Calculated properties

## CoVSi in F4̄3m, #216
LDA results
volume: 12.6 Å³/atom
observed: CoVSi (Pnma): volume 12.23 Å³/atom (293 K, diffraction)

## CIPS (InCuP₂S₆) in Cc, #9
r2SCAN results
volume: 22.1 Å³/atom

## ordered HfOs₂Sn₀.₅Si₀.₅ in P4/mmm, #123
r2SCAN results
volume: 15.8 Å³/atom

## SnAg₂MgS₄ in I222, #23
AM05 results
volume: 22.6 Å³/atom

## α-KNO3 in Pnma
B3LYP results
volume: 16.9 Å³/atom
observed: volume 15.96 Å³/atom (298 K, diffraction)

## Al₂Cu₄CrTi in P4/mmm, #123
r2SCAN results
volume: 13.3 Å³/atom

## CrCo₅O₁₂ in P1̄, #2
r2SCAN+U+rVV10 results
volume: 10.0 Å³/atom

## LiK₂P in R3m, #160
HSEsol results
volume: 28.1 Å³/atom

## SnZrS₄ in P2/c, #13
r2SCAN+rVV10 results
volume: 23.3 Å³/atom

## ordered In₀.₅Al₀.₅Sb in R3m, #160
SevenNet-l3i5 (machine-learned potential) results
volume: 33.3 Å³/atom

## Al₂CuPtNi₂Ti₂ in P4̄m2, #115
r2SCAN results
volume: 13.4 Å³/atom

## CaTlSbBr6 in P312
PET-OMAD-S (machine-learned potential) results
volume: 35.9 Å³/atom

## Sb2Au2Sn in P3m1
PET-MAD-S 1.6 (machine-learned potential) results
volume: 25.1 Å³/atom

## CdHgC2N4 in P-3m1, 3 + 3 superlattice
PET-MAD-S 1.6 (machine-learned potential) results
volume: 13.6 Å³/atom

## ordered Sc₀.₅Al₂.₅BN₄ in P3m1, #156
r2SCAN results
volume: 9.8 Å³/atom

## KAgO2 in Cmcm
SevenNet-l3i5 (machine-learned potential) results
volume: 20.2 Å³/atom

## Sr6AgIn in I4/mmm
PBEsol results
volume: 41.0 Å³/atom

## NbHf₂C₃ in P3̄m1, #164
r2SCAN results
volume: 12.0 Å³/atom

## PdBa₂H₄ in I4/mmm, #139
SevenNet-0 (machine-learned potential) results
volume: 18.9 Å³/atom

## Co7Ge in Pmm2
r2SCAN results
volume: 11.0 Å³/atom

## C₆H₈O₄ in P1, #1, P = 2 GPa
HSE06+D3 results
volume: 8.0 Å³/atom
observed: C6H8O4 (P1) at ambient pressure: volume 9.21 Å³/atom (293 K, diffraction)

## La5Al5Sn in P-6m2
r2SCAN results
volume: 26.5 Å³/atom

## 1T-PdTe₂, biaxially strained by +3% in the (101̄0) plane
r2SCAN+SOC results
volume: 26.3 Å³/atom
observed: unstrained PdTe2 (P-3m1): volume 23.90 Å³/atom (113 K, diffraction)

## Fe4Pt5 in I4/mmm
r2SCAN results
volume: 14.2 Å³/atom

## MgZn2-type Fe₂Sc
PET-OMATPES (a learned potential that was trained on r2SCAN), at its own relaxed structure and not DFT's results
volume: 14.6 Å³/atom
observed: Fe2Sc (Fd-3m): volume 14.53 Å³/atom (diffraction)

## MoTa₅Si₂ in P4̄m2, #115
r2SCAN+SOC results
volume: 16.2 Å³/atom

## CuInTe2 in I-42d
revPBE+D3 results
volume: 29.5 Å³/atom
observed: volume 29.33 Å³/atom (diffraction)

## CsScTe₂O₈ in P3̄m1, #164
r2SCAN results
volume: 20.4 Å³/atom

## NaMo3O4(PO4)3 in P-1
r2SCAN+U results
volume: 13.1 Å³/atom
observed: volume 13.00 Å³/atom (diffraction)

## C₁₂H₆O₂S₂ in P2₁/c, #14
r2SCAN+rVV10 results
volume: 10.9 Å³/atom
observed: volume 11.26 Å³/atom (95 K, diffraction)

## PbZn₅Pr₂ in Cmcm, #63
r2SCAN results
volume: 21.3 Å³/atom
observed: volume 21.17 Å³/atom (200 K, diffraction)

## AuRh₂Ba₈ in C2/m, #12
r2SCAN+rVV10 results
volume: 47.4 Å³/atom